At the r2SCAN+rVV10 level, monoclinic Bi2Pt2Ba (space group P21/m) shows a width of hyperbolic range of 0.00 eV and a mean interband ε2 from 800 to 2500 nm of 29. According to r2SCAN with HSE06 band edges, As_Ge in alpha-quartz GeO2 (defect formation energy minimized over growth conditions) has a formation energy with Fermi level in mid gap of -0.30 eV. At the r2SCAN level, orthorhombic Ga2CuEu (space group Cmcm) shows a volume of 19.6 Å³/atom. At the r2SCAN level, monoclinic Al2Ca6O (space group C2/m) shows a density of 2.14 g/cm³. According to r2SCAN, orthorhombic ZnBiAgO4 (space group Imma) (remark: without LO-TO splitting) has a highest zone-center phonon frequency of 524 cm-1. At the r2SCAN+U level, EuNpO3 (space group Pnma) shows a net magnetic moment of 2.00 μB/atom. According to HSE06, rhombohedral AlIn6P5Sb2 (space group R3m) has a formation energy of -0.27 eV/atom. According to r2SCAN, tetragonal AlAu2MgSr (space group I-4m2) has a nearest neighbours (Au–Al) of 2.66 Å, a nearest neighbours (Mg–Au) of 2.66 Å and a nearest neighbours (Sr–Au) of 3.40 Å. At the r2SCAN level, trigonal Cu4Ca3Sb4 (space group P-3m1) shows a states at Fermi level with spin-orbit coupling of 0.31 per eV per atom. According to r2SCAN, cubic Cu4MnSc (space group F-43m) has a states at the Fermi level per eV per atom of its element (Sc 3d) of 0.80, a states at the Fermi level per eV per atom of its element (Mn 3d) of 0.52 and a states at the Fermi level per eV per atom of its element (Cu 3d) of 0.16. At the r2SCAN level, La2RhPt6B (space group R-3m) shows a field gradient Vzz (B) of -0.02 ×10²¹ V/m². According to r2SCAN, tetragonal Sn4InCa5 (space group P4/mmm) has a states at Fermi level with spin-orbit coupling of 0.36 per eV per atom. According to r2SCAN, orthorhombic Ti2Ac2O7 (space group Cmc21) has a volume of 13.3 Å³/atom. At the r2SCAN level, orthorhombic AgSr (space group Cmcm) shows a resistivity times mean free path along worst axis of 23.0 ×10⁻¹⁶ Ω m². According to r2SCAN+rVV10, RbLuSe2 (space group R-3m) (at 600 K) has a frequency below which heat is carried (50%) of 50 cm-1 and a frequency below which heat is carried (90%) of 101 cm-1. According to r2SCAN, tetragonal La2Cd2Sb2N (space group I4/mmm) has a volume of 26.0 Å³/atom. According to r2SCAN+U and HSE06, triclinic W2AlNiO8 (space group P1) (remark: signs depend on the cell's orientation) has a piezoelectric strain coefficient (d31) of 0.4 pC/N, a piezoelectric strain coefficient (d32) of 0.7 pC/N, a piezoelectric strain coefficient (d33) of 0.2 pC/N, a piezoelectric strain coefficient (d34) of -8.7 pC/N, a piezoelectric strain coefficient (d35) of -0.3 pC/N and a piezoelectric strain coefficient (d36) of -0.7 pC/N. According to PBEsol, cubic Lu3MgO (space group Pm-3m) (in the unit cell of MgLa3O) has a density of states within about 0.2 eV of the Fermi level of 0.793 states/eV per atom, a Drude plasma energy (mean over directions) of 3.283 eV and a resistivity times mean free path, ρλ (mean over directions) of 18.38 10⁻¹⁶ Ω m². At the r2SCAN with HSE06's shift level, Ta2O5–BaO–GeO2 glass (61.3 mol% Ta2O5, 24.2 mol% BaO, 14.5 mol% GeO2) (remark: a learned potential made the glass) shows a computed Tauc gap of 4.825 eV and a refractive index at 633 nm of 2.018. At the r2SCAN level, rhombohedral V3Nb3Sb2 (space group R32) shows a states at Fermi level with spin-orbit coupling of 0.42 per eV per atom. At the vdW-DF-cx level, rhombohedral W3Ta2 (space group R-3m) (uniaxial ε_[0001] = -4.5%, ε⊥ = 0) shows a density of states within about 0.2 eV of the Fermi level of 0.484 states/eV per atom, an energy relative to the unstrained cell of 50.47 meV/atom and a uniaxial stress, positive in tension of -23.77 GPa. According to r2SCAN+rVV10, InGaN2(100) [wurtzite (11-20)]/CdGeAs2(100) has a work of separation of 1.52 J/m², a shortest distance across of 1.86 Å and an interface dipole of 0.11 eV. At the r2SCAN level, orthorhombic CuK2P2O7 (space group Pnma) shows a bulk modulus of 37 GPa. According to r2SCAN, monoclinic CaC5 (space group C2/m) (spin-paired calculation) has a computed band gap of 0.00 eV. According to MACE-MPA-0 (machine-learned potential), tetragonal Y2La3Mg (space group P4/mmm) (uniaxial ε_[110] = +1.5%, ε⊥ = 0) has a lowest optical phonon at the zone centre (negative if imaginary) of 48.92 cm⁻¹. At the B3LYP level, trigonal AlGa4InSb6 (space group P3m1) shows a computed smallest direct gap of 0.793 eV. According to PBE+D3, LiNb3O8 (space group P21/c) has a lattice constant a of 7.497 Å, a lattice constant b of 5.024 Å, a lattice constant c of 15.317 Å and a cell angle β of 107.23 degrees. Measurements on LiNb3O8 (P21/c) find a = 7.456 Å (powder X-ray diffraction, on the paper's own axes). At the r2SCAN level, Ca2AlSi2 (space group Immm) shows a resistivity times mean free path along worst axis of 66.7 ×10⁻¹⁶ Ω m². At the HSE06 level, tetragonal ordered Ga2CS0.5Se0.5 (space group I-4) (in the unit cell of Al4C2SSe) shows a computed band gap of 2.18 eV. At the r2SCAN+rVV10 level, tetragonal CuCa2O2Br2 (space group I4/mmm) (remark: without LO-TO splitting) shows a highest zone-center phonon frequency of 626 cm-1. At the r2SCAN level, Sc3Rh2Cu (space group P4/mmm) shows a resistivity times mean free path along worst axis of 13.3 ×10⁻¹⁶ Ω m². At the r2SCAN level, trigonal Zr4Mg2CN (space group P-3m1) shows an elastic constant (C11) of 225 GPa, an elastic constant (C12) of 68.5 GPa, an elastic constant (C13) of 37.1 GPa, an elastic constant (C33) of 177 GPa, an elastic constant (C44) of 29.7 GPa and an elastic constant (C14) of 4.7 GPa.